When holes in Zn(OH)F (Pnma) is calculated with r2SCAN + SOC, the Seebeck coefficient at 900 K (doping 1e+18 per cm³) is 779 μV/K, the Seebeck coefficient at 900 K (doping 1e+19 per cm³) is 581 μV/K, the Seebeck coefficient at 900 K (doping 1e+20 per cm³) is 383 μV/K and the Seebeck coefficient at 900 K (doping 1e+21 per cm³) is 190 μV/K.
When amorphous Si79Zr16Al5 oxynitride with 46% N is calculated with r2SCAN+rVV10 (remark: a learned potential made the glass), the mean Born charge (Al) is 2.80 e, the mean Born charge (N) is -2.35 e, the mean Born charge (O) is -1.98 e, the mean Born charge (Si) is 3.31 e and the mean Born charge (Zr) is 4.44 e.
When Zr4Ni3Pd (Pmm2) is calculated with r2SCAN (remark: metallic, and in good metals electrons carry most of the heat), the bulk over shear modulus is 3.89, the longitudinal sound speed is 5.03 km/s, the transverse sound speed is 2.20 km/s, the mean sound speed is 2.49 km/s, the Debye temperature is 287 K and the minimum lattice thermal conductivity is 0.79 W/(m K).
When selenium-site fluorine in CdZn4Se4S (Imm2) (crystallographic site 4d, (x, y, z) = (0, 0.3, 0.27)) is calculated with r2SCAN with HSE06 band edges, the transition level above valence band (+1/-1) is 2.03 eV and the transition level below conduction band (+1/-1) is 0.27 eV.
When TiNbWRu (Pmmm) is calculated with HSE06, the density of states within about 0.2 eV of the Fermi level is 0.462 states/eV per atom and the mean Fermi velocity is 5.772 10⁵ m/s.
We ran r2SCAN on Ga3Al2N4P (Cm) and found that its formation energy is -0.8 eV per atom.
When an aluminum antisite on the antimony site in Cs3Al2Sb3 (P21/m) (2e site at (0.32, 0.25, 0.46), most favorable growth conditions for the defect) is calculated with r2SCAN+rVV10 with HSE06 band edges, the formation energy with Fermi level in mid gap is 1.31 eV.
When LaMg4Ru (Pmma) is calculated with r2SCAN, the shear modulus is 22.8 GPa, the Young's modulus is 58.5 GPa, the Poisson ratio is 0.28, the density is 3.98 g/cm³, the hydrostatic bulk modulus is 44.0 GPa and the universal anisotropy index is 2.1.
When Ca4PdAg (C2/c) is calculated with r2SCAN, the interband ε2 (3 eV) is 2.9 and the interband ε2 (5 eV) is 2.8.
When CaTiN2 (P4/nmm) is calculated with PBEsol, the volume is 13 Å³ per atom. As measured, CaTiN2 (Pmmn) has a volume of 13.41 Å³/atom (293 K, diffraction).
We ran BEEF-vdW on β-K2SO4-type Tl2SeO4 (remark: it relaxed far from the starting structure) and found that its formation energy is -0.9 eV per atom. Experimentally, it has a formation enthalpy of -151 kcal/mol, or -0.935 eV/atom (298 K).
When EuBiW2O9 (Pnma) is calculated with r2SCAN, the mean Bader charge (Eu) is 2.23 e, the mean Bader charge (Bi) is 1.99 e, the mean Bader charge (W) is 3.07 e and the mean Bader charge (O) is -1.15 e.
When LiFeMoO4Cl (P21/m) is calculated with r2SCAN+U, the theoretical least direct gap is 2.36 eV.
When SrNiF6(11-20) surface (R-3m) (7.1 Å thick film) is calculated with PBEsol+U, the surface ionization energy is 9.0 eV.
We ran r2SCAN + SOC on VCuAu (P4/nmm) and found that its orbital moments (spins along [110], V) is -0.016 μB.
We ran r2SCAN+DMFT at 600 K with J = 1.1 eV on CoFe3N4 (P-43m) (j: 1.1, double counting: following, bands: r2scan, kelvin: 600) and found that its magnetic ions' share of the states at the poorer edge of the gap by DMFT, taken as 0 if there is no gap or a wide band sets it is 0.00 %.
We ran r2SCAN+rVV10 on Cs2NbSe2S (C2/m) and found that its hole mass (along b) is 1.4 m_e and its hole mass (along c) is 15 m_e.
We ran r2SCAN+rVV10 on the (111) surface of Li2In2SiS6 (Cc) and found that its surface energy is 0.5 J/m².
We ran PBEsol on FrK2I2Cl (Cm) and found that its shear modulus (Hill average) is 5.90 GPa, its Young's modulus (Hill average) is 15.13 GPa, its highest zone-centre vibration of the computed cell is 142.2 cm⁻¹, its Poisson's ratio (Hill average) is 0.283, its longitudinal speed of sound in a polycrystal is 2.268 km/s and its transverse speed of sound in a polycrystal is 1.247 km/s.
We ran r2SCAN shifted to the HSE06 gap on La3ScS6 (Pnnm) and found that its refractive index at long wavelengths is 2.62, its electronic permittivity is 6.89, its refractive index at 589 nm is 2.86, its birefringence at long wavelengths is 0.022, its birefringence at 589 nm is 0.045 and its onset of direct absorption at 1 per μm is 2.11 eV.
We ran r2SCAN+U on Na2VO(P2O7) (P21/c) and found that its magnetisation is 0.037 T.
We ran r2SCAN on Nb4Mn3Ru (Pmmm) and found that its elastic constant (C44) is 146 GPa, its elastic constant (C55) is 82.4 GPa and its elastic constant (C66) is 79.7 GPa.
We ran r2SCAN on Ti2CrNiRh2Al2 (P-4m2) and found that its mean Bader basin volume (Ti) is 9.4 Å³, its mean Bader basin volume (Cr) is 13.9 Å³, its mean Bader basin volume (Ni) is 15.3 Å³, its mean Bader basin volume (Rh) is 23.1 Å³ and its mean Bader basin volume (Al) is 7.4 Å³.
We ran r2SCAN on YPd4Ag (F-43m) and found that its interband ε2 (3 eV) is 9.8 and its interband ε2 (5 eV) is 7.8.